First-principles data

With r2SCAN, we obtain for NaPt3B2 (P6/mmm) a volumetric mass density of 12.82 g/cm3, an energy relative to competing phases of 78 meV/atom, an atomization energy per atom of 5.46 eV/atom and an electronic DOS g(EF) of 0.23 per eV per atom. With r2SCAN, we obtain for AgPbIrF6 (P312) a V/N of 16 Å^3/atom. Calculations on B2 Ru1 Y1 (Pnma, No. 62) with r2SCAN yield a magnetic moment per atom of 0.0 μB per atom. With HSE06, we obtain for As4 Li2 Mg2 Mn3 (I-42m, No. 121) a calculated band gap of 1.8 eV. Calculations on P3 S1 U3 (R3c, No. 161) (species: ice, start: crystal) with PBE (remark: the crystal is unstable) yield an energy released on reaction with ice of 1.23 eV per molecule. With PBEsol, quasi-harmonic to first order, we obtain for ScRu2Si2 (I4/mmm) a PBEsol coefficient of linear thermal expansion (CLTE) at 300 K, averaged over the three axes of 6.9 ×10⁻⁶ K⁻¹, an average linear thermal expansion coefficient from 300 to 1000 K calculated with PBEsol of 7.6 ×10⁻⁶ K⁻¹, an average Grüneisen parameter at 300 K (PBEsol) of 1.51 and a PBEsol temperature derivative of pressure at constant volume at 300 K of 3.58 MPa/K. With LDA, we obtain for an isolated sheet of Cr1 P1 Se4 (C2/m, No. 12) (2 layers thick) a cleaving energy of 0.2 J m⁻². With PBE, we obtain for t-zirconium oxide (biaxial ε∥ = -1.5%, (110) plane) a total (electronic + ionic) dielectric constant of 60. Measurements on unstrained ZrO2 (tetragonal, P42/nmc) find a static permittivity of 26 (ceramic, 298 K, at 100 kHz). Calculations on Bi2In2Se3 (R-3m) with r2SCAN+rVV10 yield a volumetric mass density of 7.48 g/cm3, an energy relative to competing phases of 21 meV/atom, an atomization energy per atom of 3.10 eV/atom and an electronic DOS g(EF) of 0.20 per eV per atom. With PBEsol, we obtain for ordered Sc0.5Al0.5N (R-3m, No. 166) (+1.6% biaxial strain in (0001), no Poisson relaxation) a hole eff. mass (directional harmonic avg.) of 0.475 mₑ, a total energy per atom referenced to zero strain of 8.760 meV/atom and a direction-averaged in-plane stress σip (positive for tension) of 8.973 GPa. Calculations on C2 Hf1 Ta1 V1 (R3m, No. 160) with PET-OMAD-S (machine-learned potential) yield a V/N of 12 Å^3/atom. Calculations on Ag3 Er3 Sb4 (I-43d, No. 220) with HSE06 (remark: 4f levels left out) yield a calculated direct gap Eg^dir of 1.13 eV. Calculations on Mg1 Pd2 Sc1 (Fm-3m, No. 225) with r2SCAN yield a magnetic moment per atom of 0.0 μB per atom. Calculations on HfP2 (P6/mmm) with MS2 yield a density of states N(E) averaged over approximately EF ± 0.2 eV of 0.591 states/eV per atom and an average Fermi velocity of 7.499 10⁵ m/s. Calculations on B6 V1 Zr2 (R-3m, No. 166) with PET-OMAD-S (machine-learned potential) yield a shear modulus (VRH average) of 205.2 GPa, a modulus of elasticity (Hill average) of 479.8 GPa, a maximum zone-centre vibrational frequency of the computational cell of 833.0 cm^-1, an energy relative to the composition-weighted average of ZrB2 and VB2 in their P6/mmm forms of 66.01 meV/atom, a νH of 0.169 and an isotropic aggregate VP of 9.352 km/s. With derived from r2SCAN and from AFQMC on cohesion (with the RPA's size correction), we obtain for Li3SbO4 (lithium orthoantimonate) (P2/c, No. 13) an AFQMC cohesive energy density of 0.465 eV/Å³. With PBEsol, we obtain for theta-TaN (P-6m2) (+1.5% uniaxial strain along [1-100]) a V/N of 11 Å^3/atom. Experimentally, unstrained TaN (P-6m2) has a volume of 10.78 Å³/atom (diffraction). Calculations on CsCl-type HfRu with PET-OMAD-S (machine-learned potential) (remark: without LO-TO splitting) yield a maximum zone-center phonon frequency (no LO-TO splitting) of 159 cm^-1. Calculations on C1 Nb2 Sn1 (P63/mmc, No. 194) (in the unit cell of Nb2CAs) with PBE+SOC yield a density of states N(E) averaged over approximately EF ± 0.2 eV of 0.300 states/eV per atom. With HSE06@PBE, we obtain for ordered Sn0.5Si0.5O2 (P21, No. 4) a calculated largest spacing between adjacent energy levels near the Fermi level of 4.502 eV and a calculated HOMO-LUMO gap of 4.502 eV. Calculations on Ga1 O3 Sc1 (R32, No. 155) with PBEsol yield a total (electronic + ionic) dielectric constant of 19. With AM05, we obtain for an isolated sheet of ordered ScSbS1.5TeSe0.5 a hole eff. mass (directional harmonic avg.) of 0.185 mₑ. With PBE, we obtain for ZnSiN2 (zinc silicon nitride) (P3m1, No. 156) a Debye characteristic temperature from elastic data of 662.8 K. With PBEsol on HSE06 bands+SOC, we obtain for zincblende zinc(II) sulfide a 300 K electron mobility averaged over x, y and z of 460.4 cm² V⁻¹ s⁻¹, an average in-plane electron mobility at 300 K (strain plane) of 460.4 cm² V⁻¹ s⁻¹, an out-of-plane component of the electron mobility μn under in-plane strain (300 K) of 460.4 cm² V⁻¹ s⁻¹, a p-type carrier mobility at 300 K (orientational average) of 47.27 cm² V⁻¹ s⁻¹, an average hole drift mobility in the plane of strain at 300 K of 47.27 cm² V⁻¹ s⁻¹ and a μp normal to the strained plane at 300 K of 47.27 cm² V⁻¹ s⁻¹. As measured, it has an electron mobility of 0.014 m²/(V s) (zincblende, 293 K) and a hole mobility of 10 cm²/(V s) (β, zincblende). With PBEsol, we obtain for CdSb7As (P3m1) a magnetic moment per atom of 0.0 μB per atom. Calculations on Ti2CSn MAX phase with PBE yield a formation energy from the elements of -0.8 eV/atom. Calculations on Cl1 H1 Pb1 (P4/nmm, No. 129) with GLLB-SC yield a calculated band gap of 3.2 eV. With r2SCAN+rVV10, we obtain for Ba2 Li1 Sc1 Si2 (P-4m2, No. 115) a volumetric mass density of 3.81 g/cm3, an energy relative to competing phases of -5 meV/atom, an atomization energy per atom of 3.86 eV/atom and an electronic DOS g(EF) of 0.04 per eV per atom. With r2SCAN, we obtain for Ir1 Lu2 Si1 Te1 (R3m, No. 160) a volumetric mass density of 10.22 g/cm3, an energy relative to competing phases of 6 meV/atom, an atomization energy per atom of 5.81 eV/atom and an electronic DOS g(EF) of 0.37 per eV per atom. With PBE, we obtain for the (11-20) face of LiGaTe2 (lithium gallium ditelluride) (R3m, No. 160) (t_film = 11.0 Å) an E_vac − E_VBM of 5.2 eV. With PBE, we obtain for B2 Ir2 Sr1 (Fddd, No. 70) a volumetric mass density of 10.58 g/cm3, an energy relative to competing phases of -90 meV/atom, an atomization energy per atom of 6.38 eV/atom and an electronic DOS g(EF) of 0.19 per eV per atom. With PBE force theorem, we obtain for Co2 Si1 Ti1 (Fm-3m, No. 225) (transition: Curie) a Curie–Weiss temperature from the magnetic force theorem of 571 K, a width of the magnon spectrum from force-theorem calculations of 658 meV and a spin-wave stiffness constant (magnetic force theorem) of 393 meV Å².